DFT results

With DFT-HSE06, we obtain for GePH in Cmc21 a calculated min. direct gap of 2.09 eV and a calculated Eg^SOC of 1.93 eV.

Calculations on Hg4CdAs2I4 in P21 with r2SCAN+rVV10 yield a calculated min. direct gap of 1.09 eV and a calculated Eg^SOC of 0.97 eV.

Calculations on MnFe2F8 in I-42m with DFT-HSE06 yield a calculated min. direct gap of 3.48 eV.

With DFT-HSE06, we obtain for Na3Sc2PuSe6 in C2/m a calculated min. direct gap of 2.56 eV.

Calculations on Li3MnO2F2 in Cmmm with DFT-HSE06 yield a calculated min. direct gap of 4.80 eV.

With r2SCAN+rVV10, we obtain for CuInI4 in I-4 a calculated min. direct gap of 1.58 eV and a calculated Eg^SOC of 1.42 eV.

Calculations on Mg2InSbO6 in R3 with GW (G0W0@r2SCAN) yield a calculated min. direct gap of 4.90 eV, a quasiparticle weight at the valence band maximum of 0.78, a renormalisation factor Z at the conduction-band minimum of 0.83, a calculated Eg^SOC of 4.79 eV and a calculated lowest direct energy gap with spin–orbit effects of 4.90 eV.

With DFT-HSE06, we obtain for LiEu3SiO4Cl3 in Pmna a calculated min. direct gap of 2.81 eV.

Calculations on CaAs2O6 in P63/mcm with DFT-HSE06 yield a calculated min. direct gap of 5.95 eV and a calculated Eg^SOC of 5.65 eV.

With DFT-HSE06, we obtain for NaAcW2O8 in I-4 a calculated min. direct gap of 5.99 eV, a calculated Eg^SOC of 5.88 eV and a calculated lowest direct energy gap with spin–orbit effects of 5.93 eV.

Calculations on C10H10AgClN4O4S in P21212 with DFT-HSE06 yield a calculated min. direct gap of 4.04 eV and a calculated Eg^SOC of 3.94 eV.

With DFT-HSE06, we obtain for orthorhombic barium silicide in Pnma a calculated min. direct gap of 1.34 eV. Measurements on BaSi2 (Pnma) find a smallest direct gap of 1.39 eV (film, 500 nm, 295 K, direct absorption edge from photocurrent spectrum).

Calculations on K6AgBr5 in C2/m with DFT-HSE06 yield a calculated min. direct gap of 3.38 eV and a calculated Eg^SOC of 3.31 eV.

With r2SCAN+U, we obtain for Li4CrSbO6 in C2 a calculated min. direct gap of 3.71 eV and a calculated Eg^SOC of 3.68 eV.

Calculations on InGa2AlO6 in P-1 with DFT-HSE06 yield a calculated min. direct gap of 4.13 eV.

Calculations on MnFeF5 in C2/c with DFT-HSE06 yield a calculated min. direct gap of 2.73 eV.

Calculations on BaAg2SiTe2Se2 in C2 with DFT-HSE06 yield a calculated min. direct gap of 0.81 eV, a calculated Eg^SOC of 0.82 eV and a calculated lowest direct energy gap with spin–orbit effects of 0.82 eV.

With vdW-DF-cx, we obtain for thallium(I) selenate in Pnma a calculated min. direct gap of 3.13 eV.

With DFT-HSE06, we obtain for CoRuIr2O8 in Cmmm a calculated min. direct gap of 0.54 eV.

Calculations on Li6O(AsO4)Cl in F-43m with DFT-HSE06 yield a calculated min. direct gap of 5.87 eV.

Calculations on Na2FeNiAs2 in P-4m2 with DFT-HSE06 yield a calculated min. direct gap of 0.46 eV.

With DFT-HSE06, we obtain for Rb6AlSb3 in P21/m a calculated min. direct gap of 1.05 eV, a calculated Eg^SOC of 0.89 eV and a calculated lowest direct energy gap with spin–orbit effects of 1.00 eV.

With DD-r2SCANH with spin-orbit coupling, we obtain for 2H-SnS2 in P-3m1 (on the r2SCAN+rVV10 structure) a calculated min. direct gap of 3.06 eV. As measured, it has a smallest direct gap of 2.88 eV (optical measurement).

Calculations on Ba2PtI2 in R-3m with DFT-HSE06 yield a calculated min. direct gap of 2.77 eV and a calculated Eg^SOC of 2.28 eV.

With DFT-HSE06, we obtain for alpha-thorium(IV) chloride a calculated min. direct gap of 5.40 eV, a calculated Eg^SOC of 5.36 eV and a calculated lowest direct energy gap with spin–orbit effects of 5.41 eV.

With DFT-HSE06, we obtain for MnRh2O4 in Fd-3m a calculated min. direct gap of 2.72 eV.

With r2SCAN+rVV10, we obtain for K3TaTe4 in Cmc21 a calculated min. direct gap of 1.52 eV.

Calculations on molybdic oxide in P21 with DFT-r2SCAN yield a calculated min. direct gap of 1.94 eV. In the lab, MoO3 (orthorhombic alpha-MoO3, Pnma) shows a smallest direct gap of 3.2 eV (nanostructure, diffuse reflectance spectroscopy).

With r2SCAN+rVV10, we obtain for C17H16O2 in P-1 a calculated min. direct gap of 4.15 eV.

Calculations on LiBiS2 in Cmcm with HSEsol yield a calculated min. direct gap of 1.85 eV, a ρ of 5.20 g/cm^3 and a formation energy with respect to competing phases of 19 meV/atom.

With DFT-HSE06, we obtain for C4H10Bi in P21/c a calculated min. direct gap of 3.20 eV, a calculated Eg^SOC of 2.90 eV and a calculated lowest direct energy gap with spin–orbit effects of 2.90 eV.

With DFT-HSE06, we obtain for C26H30N2NiO4P2S4 in P-1 a calculated min. direct gap of 3.45 eV.